{"formula": "CeVO4F", "sg": "C2/m", "xc": "HSE06 hybrid DFT", "computed direct band gap [eV]": 3.03, "computed Eg (with SOC) [eV]": 2.87, "computed lowest direct bandgap including spin-orbit interaction [eV]": 2.95}
{"formula": "C11H13FO4", "sg": "C2", "xc": "r2SCAN+rVV10", "mean C Bader volume [Å³]": 8.7, "mean H Bader volume [Å³]": 5.3, "mean O Bader volume [Å³]": 15.2, "mean F Bader volume [Å³]": 14.8}
{"formula": "film of Al(001) on rhombohedral trifluoride-type AlF3(10−10)", "xc": "r2SCAN+rVV10 with HSE06 band edges", "Schottky barrier Φn [eV]": 2.09}
{"formula": "Cr3FeB2", "sg": "Fmm2", "xc": "r2SCAN meta-GGA", "μ_0M_s [T]": 0.27, "spin polarization P at the Fermi energy [%]": -29}
{"formula": "orthorhombic CoGe2(110) on hexagonal NbSe2(0001)", "xc": "r2SCAN+rVV10", "minimum interfacial distance [Å]": 2.29, "interfacial contact potential [eV]": -1.22}
{"formula": "CrMn2GaC", "sg": "P4/mmm", "xc": "r2SCAN meta-GGA", "log-log slope of magnetic moment versus volume": 0.92, "bulk modulus (K) [GPa]": 144}
{"formula": "WAl5", "sg": "P6322", "case": "at 300 K", "xc": "r2SCAN meta-GGA", "phonon frequency at which cumulative κ_lat reaches 50% of the total [cm^-1]": 87, "phonon frequency at which cumulative κ_lat reaches 90% of the total [cm^-1]": 272}
{"formula": "TlFeBr4", "sg": "Pnna", "xc": "r2SCAN+U+rVV10", "minimum Fe–Br interatomic distance [Å]": 2.36, "minimum Tl–Br interatomic distance [Å]": 3.35}
{"formula": "h-boron nitride", "sg": "P6_3/mmc", "case": "Ni(B)", "xc": "DD-RSH-CAM", "no-phonon line energy for electron trapping by the defect in charge state 0 [eV]": 3.99, "relaxation energy for electron capture in charge state 0 [eV]": 0.52, "average phonon energy ⟨ħω⟩ for electron trapping at a defect of charge 0 [meV]": 125, "classical barrier for nonradiative electron capture in the 0 charge state [eV]": 5.79, "peak photon energy emitted if electron capture by the 0 charge state is radiative [eV]": 3.47, "FWHM at 300 K of the luminescence from electron capture by a centre of charge 0 [eV]": 0.60}
{"formula": "Ca2(Se2O5)(SeO3)", "sg": "P-1", "case": "Li(i)", "xc": "HSE06 hybrid DFT", "remark": "further charges may be stable", "(+1/0) charge transition level above the VBM [eV]": 2.89, "(+1/0) charge transition level below the CBM [eV]": 2.04}
{"formula": "MgNi2P2", "sg": "I4/mmm", "xc": "HSE06 hybrid DFT", "computed energy gap [eV]": 0.00}
{"formula": "InMo3Tc3Se8", "sg": "R3", "xc": "r2SCAN+rVV10", "computed direct band gap [eV]": 0.93}
{"formula": "CdN6", "sg": "C2", "case": "+1.2% uniaxial strain along [100]", "xc": "DFT (PBEsol)", "strain energy [meV atom⁻¹]": 0.190, "axial stress under uniaxial loading (tensile positive) [GPa]": 0.342}
{"formula": "AuSnSb", "sg": "F-43m", "xc": "PET-OMat-S (machine-learned potential)", "min. optical phonon freq. at Γ (imag. as negative) [cm^-1]": 78.09}
{"formula": "Al7BN8", "sg": "Cm", "case": "N(i)", "xc": "r2SCAN with HSE06 band edges", "remark": "further charges may be stable", "(+3/+2) charge transition level below the CBM [eV]": 4.44, "(+2/0) charge transition level above the VBM [eV]": 1.48, "(+2/0) charge transition level below the CBM [eV]": 3.61, "(0/-1) charge transition level above the VBM [eV]": 2.66, "(0/-1) charge transition level below the CBM [eV]": 2.43}
{"formula": "SrAcGaO4", "sg": "I4mm", "xc": "r2SCAN+D3(BJ)", "min. optical phonon freq. at Γ (imag. as negative) [cm^-1]": 102.0, "mean clamped-ion dielectric constant": 4.081, "orientationally averaged refractive index in the long-wavelength limit": 2.020, "refractive index difference ne − no": 0.013}
{"formula": "AgBiVO5", "sg": "P-1", "xc": "r2SCAN meta-GGA", "energy separation to the next valence band of the same spin [eV]": 0.00}
{"formula": "BaMgF4", "sg": "Cmc21", "xc": "r2SCAN meta-GGA", "cell volume per atom [Å³ per atom]": 14.5, "lab value": "volume = 14.53 Å³/atom (250 K, diffraction)"}
{"formula": "Sr2InAl", "sg": "Amm2", "xc": "r2SCAN meta-GGA", "⟨q_Bader⟩(Sr) [e]": 1.30, "⟨q_Bader⟩(In) [e]": -1.57, "⟨q_Bader⟩(Al) [e]": -1.03}
{"formula": "LiAg3O2", "sg": "Ibam", "xc": "r2SCAN meta-GGA", "formation energy per atom [eV atom⁻¹]": -0.67}
{"formula": "MgCdTe2", "sg": "P-4m2", "case": "-1.5% equibiaxial strain in (001)", "xc": "DFT (PBEsol)", "min. optical phonon freq. at Γ (imag. as negative) [cm^-1]": 41.18, "mean phonon thermal conductivity κph at a temperature of 300 K [W m⁻¹ K⁻¹]": 4.795, "phonon thermal conductivity κph in the plane normal to c at 300 K [W m⁻¹ K⁻¹]": 4.825, "c-axis κ_lat at 300 K [W m⁻¹ K⁻¹]": 4.733, "lattice thermal conductivity (κxx + κyy + κzz)/3 at 300 K with one isotope per element [W m⁻¹ K⁻¹]": 4.883}
{"formula": "MgP4", "sg": "P21/c", "case": "C on P's site, site 4e at 0.25 0.21 0.75", "xc": "HSE06 hybrid DFT", "(0/-1) charge transition level above the VBM [eV]": 0.04, "(0/-1) charge transition level below the CBM [eV]": 1.16}
{"formula": "manganese silicon nitride (MnSiN2)", "sg": "Pna2_1", "xc": "r2SCAN meta-GGA", "hole effective mass along the c axis [m_0]": 0.56, "hole effective mass along b [m_0]": 2.5, "hole effective mass along [100] [m_0]": 8.4}
{"formula": "Sc2HfZrAs4", "sg": "P2/m", "xc": "r2SCAN meta-GGA", "unscreened Drude plasma energy [eV]": 4.88, "minimum unscreened ħω_p over polarizations [eV]": 4.60, "energy of the lowest plasmon mode [eV]": 18.36, "total solar absorptance of an opaque surface [%]": 54, "luminous transmittance of a 10 nm thick film [%]": 39, "width of the hyperbolic frequency range [eV]": 0.00}
{"formula": "Fr2RbAsF6", "sg": "Fm-3m", "xc": "r2SCAN meta-GGA", "formation energy per atom [eV atom⁻¹]": -2.65}
{"formula": "RbNaCu2I4", "sg": "I222", "xc": "r2SCAN+rVV10", "me* (DOS) [m_0]": 0.99, "Nc at 300 K [cm^-3]": 2.5e+19, "energy separation between the two lowest conduction bands [eV]": 0.78, "mh* [m_0]": 1.7, "DOS effective mass m*_DOS (holes) [m_0]": 1.6, "NV (300 K) [cm^-3]": 5e+19}
{"formula": "Ti2NbAl3", "sg": "Cmmm", "case": "(010) surface, 11.9 Å film", "xc": "HSE06 hybrid DFT", "computed energy gap [eV]": 0.00}
{"formula": "Ca2Cd2P2Se", "sg": "R-3m", "xc": "HSE06 hybrid DFT", "computed direct band gap [eV]": 2.12}
{"formula": "Rb2Zn2HfS5", "sg": "Cmcm", "xc": "DD-r2SCANH with spin-orbit coupling", "difference between the lowest direct and fundamental band gaps (E_dir − Eg) in DD-r2SCANH [eV]": 0.05}
{"formula": "Au2CuIn", "sg": "P4/mmm", "case": "same cell size and shape as Ni2CuIn", "xc": "r2SCAN meta-GGA", "mean nearest-neighbor separation [Å]": 2.605, "average distance from the Au site to its 12 nearest neighbors [Å]": 2.639}
{"formula": "EuNi2Sb2", "sg": "I4/mmm", "case": "121Sb Mössbauer spectrum", "xc": "r2SCAN meta-GGA", "Sb Mössbauer shift δ (w.r.t. InSb) [mm/s]": 1.46, "Sb Mössbauer quadrupole coupling constant e²qQ [mm/s]": -9.45, "main component Vzz of the EFG tensor at Sb [×10²¹ V/m²]": 21.6, "electric field gradient asymmetry η at the antimony nucleus": 0.00}
{"formula": "RbKIn2Cl4", "sg": "P2/m", "xc": "r2SCAN+rVV10 shifted to the HSE06 gap", "RI (long-wavelength limit)": 1.86, "high-frequency dielectric constant ε∞": 3.46, "refractive index at 589 nm": 1.93, "long-wavelength birefringence": 0.002, "birefringence at 589 nm": 0.001, "Abbe value": 17}